[DFT (r2SCAN)] Ca4P6N12S (I-43m): calculated electronic band gap = 4.7 eV
[hybrid DFT (HSE06)] BaGa2Ge2 (I4/mmm): calculated electronic band gap = 0.0 eV
[hybrid DFT (HSE06)] LiMnGaF6 (P-31c): calculated electronic band gap = 5.6 eV
[revM06] RbScS2 (P63/mmc): calculated electronic band gap = 4.4 eV
[DFT (PBEsol)] (001)-oriented AlPtSc surface (Pnma), thickness t = 15.0 Å: calculated electronic band gap = 0.0 eV
[DFT (PBEsol)] Zn5Hg2MgSe8 (P3m1), at the lattice parameters of MgHg2Zn5S8: calculated electronic band gap = 0.4 eV
[hybrid DFT (HSE06)] CaAl2Si2-type Cd2BaAs2: calculated electronic band gap = 1.0 eV [measured: band gap 0.73 eV (powder, photoluminescence)]
[MS-PBEl] Ga2Sr2O5 (C2/m), at the lattice parameters of Sr2In2O5: calculated electronic band gap = 1.6 eV
[r2SCAN+U+rVV10] Tl2MnSnCl6 (R-3): calculated electronic band gap = 2.8 eV
[hybrid DFT (HSE06)] Bi2O2S (I4/mmm): calculated electronic band gap = 1.6 eV
[r2SCAN+rVV10] VLaS4 (P4/nbm): calculated electronic band gap = 0.6 eV
[r2SCAN+rVV10] Cu2BaSi (R-3m): calculated electronic band gap = 0.0 eV